Li₈TaNb₇O₂₄ (space group R3, no. 146), interstitial H, in the growth that favours it most
functional: r²SCAN with HSE06 band edges
formation energy in the +1 charge state with the Fermi level at the valence band maximum: -2.57 eV
formation energy in the 0 charge state with the Fermi level at the valence band maximum: 1.73 eV
formation energy in the -1 charge state with the Fermi level at the valence band maximum: 6.31 eV

NdPt₃B (space group P4mm, no. 99)
functional: HSE06
a-axis electrical conductivity per relaxation time σ/τ of the undoped material at 300 K: 330 ×10¹⁸ per Ω m s
a-axis electrical conductivity per relaxation time σ/τ of the undoped material at 600 K: 330 ×10¹⁸ per Ω m s
a-axis electrical conductivity per relaxation time σ/τ of the undoped material at 900 K: 330 ×10¹⁸ per Ω m s
intrinsic c-axis conductivity normalised by the relaxation time τ at 300 K: 380 ×10¹⁸ per Ω m s
intrinsic c-axis conductivity normalised by the relaxation time τ at 600 K: 380 ×10¹⁸ per Ω m s
intrinsic c-axis conductivity normalised by the relaxation time τ at 900 K: 380 ×10¹⁸ per Ω m s

C₁₀H₁₁CrNO₂ (space group P2₁/m, no. 11)
functional: r²SCAN+rVV10
N 2p orbital occupancy per atom: 2.8
DOS-weighted average of E − E_VBM over occupied N 2p states: -5.67 eV
H 1s orbital occupancy per atom: 0.6
DOS-weighted average of E − E_VBM over occupied H 1s states: -6.33 eV
Cr 3d orbital occupancy per atom: 5.1
DOS-weighted average of E − E_VBM over occupied Cr 3d states: -1.63 eV

YBiOSe₂ (space group P4/nmm, no. 129)
functional: r²SCAN + SOC
valence-band spin splitting: 0.00 meV
valence-band spin-splitting constant: 0.00 eV Å
spin splitting of the conduction band: 0.00 meV
k-linear conduction-band spin-splitting coefficient: 0.00 eV Å

AgCu (space group Pm3̄m, no. 221)
functional: EAM (force field)
remark: without LO-TO splitting
highest Γ-point phonon frequency: 188 cm^-1

PoO(OH)2 (space group P212121)
functional: r²SCAN+rVV10
ΔEf: -1.10 eV per atom

rhombohedral C3S (space group R3m, no. 160), Li-for-Ca substitution, site 9b at 0.18 0.82 0.55
functional: r²SCAN with HSE06 band edges
remark: further charges may be stable; The perfect crystal gains by a distortion that a defect or a carrier set off in another calculation, so it is probably unstable at 0 K, and these numbers are for the undistorted form
emission linewidth at 300 K for electron capture by the 0 charge state: 0.69 eV

InPb (space group I4₁md, no. 109)
functional: r²SCAN, for the best-conducting or the mean polarisation
energy of the first plasmon for the polarisation of highest conductivity or averaged over polarisations: 11.75 eV

Li4MgBr6 (space group Cc)
functional: r²SCAN+rVV10
E above hull: 76 meV atom⁻¹
cohesive energy per atom: 3.22 eV per atom
ρ_calc: 3.07 g cm⁻³

ilmenite zinc tin trioxide, Cd-for-Sn substitution, 7.14% Cd
functional: PBEsol
total spin moment per cell: 2 Bohr magnetons
maximum atom-resolved spin moment: 0.209 Bohr magnetons

KGeO₆I (space group P312, no. 149)
functional: PBEsol
C33: 52.01 GPa
C44: 15.81 GPa
Poisson's ratio (Hill): 0.280
longitudinal wave velocity of the polycrystalline aggregate: 4.902 km s⁻¹
transverse sound velocity vt of the polycrystalline aggregate: 2.710 km s⁻¹
Debye temperature from elastic constants: 366.3 K

I4/mmm WSi2(001) on P-31m SrSb2O6(10-12)
functional: r²SCAN+rVV10 with HSE06 band edges
remark: this method failed a lab check: a barrier's change between two metals on one substrate
n-SBH: 0.51 eV
p-SBH: 4.34 eV

SC16 GaAs (space group Pa-3)
functional: r2SCAN
remark: without LO-TO splitting
highest Γ-point phonon frequency: 253 cm^-1
experimental value: GaAs (F-43m): highest zone-centre phonon = 269 cm⁻¹ (far-infrared ellipsometry)

Ba₃RuO₆ (space group C2/m, no. 12)
functional: LDA
density of states N(E) averaged over approximately EF ± 0.2 eV: 0.623 states/eV per atom

Ag₂Ga₂TeS₃ (space group C2, no. 5), vacancy on the Ag sublattice
functional: r²SCAN with HSE06 band edges
remark: further charges may be stable
unpaired-electron count n_unp at a net charge of 0: 1
unpaired-electron count n_unp at a net charge of -1: 0.00

CsMg₅ZnAl₅Te₁₄ (space group P1, no. 1)
functional: r2SCAN
ρ_calc: 4.22 g cm⁻³
cohesive energy per atom: 3.16 eV per atom